In6Cu6Ca [Immm, no. 71] was studied in r2SCAN, where its atomic volume equals 17.5 A^3/atom.
Within r2SCAN, RuCoAs2 [P2_1/m, no. 11] is found to have an atomic volume of 14.3 A^3/atom.
RhTa5 [P4/mmm, no. 123] (+1% biaxial strain in the (001) plane) was studied in PBEsol, where its atomic volume equals 17.1 A^3/atom.
Zr6ZnN4 [Cmcm, no. 63] was studied in r2SCAN, where its atomic volume equals 14.3 A^3/atom.
Sr2BaTeS2 [Cc, no. 9] was studied in PBEsol, where its atomic volume equals 31.5 A^3/atom.
Ga6Fe2Sc3 [Pnma, no. 62] was studied in r2SCAN, where its atomic volume equals 16.2 A^3/atom. Measurements on it find a volume of 16.18 Å³/atom (diffraction).
Within r2SCAN, In2Pd9Zr [P4/mmm, no. 123] is found to have an atomic volume of 16.0 A^3/atom.
Within MS2, 3R-ZrCl2 [R3m] is found to have an atomic volume of 23.1 A^3/atom. Experimentally, it has a volume of 21.33 Å³/atom (diffraction).
Within r2SCAN+rVV10, C11H9BrN4S [Pc] is found to have an atomic volume of 10.7 A^3/atom.
Within r2SCAN+U, perovskite VMnO3 [Pnma, no. 62] is found to have an atomic volume of 10.0 A^3/atom.
niobium (Nb) [Im-3m, no. 229] was studied in PET-OMAD-S (machine-learned potential), where its atomic volume equals 17.5 A^3/atom. In the lab, Nb (Im-3m) shows a volume of 18.56 Å³/atom (diffraction).
Within r2SCAN, PrNHCl [P63mc] is found to have an atomic volume of 18.1 A^3/atom.
Within r2SCAN, HgBeGe2P4 [I-4, no. 82] is found to have an atomic volume of 19.8 A^3/atom.
ordered Sn0.25Ge0.75 [R-3m, no. 166] was studied in r2SCAN, where its atomic volume equals 25.8 A^3/atom.
Co2Tb3Ge7 [Cmmm, no. 65] was studied in r2SCAN, where its atomic volume equals 18.1 A^3/atom.
Within r2SCAN, CuSrN [P4_2/mmc, no. 131] is found to have an atomic volume of 17.3 A^3/atom. When CuSrN (Pnma) is measured, the volume is 17.92 Å³/atom (diffraction).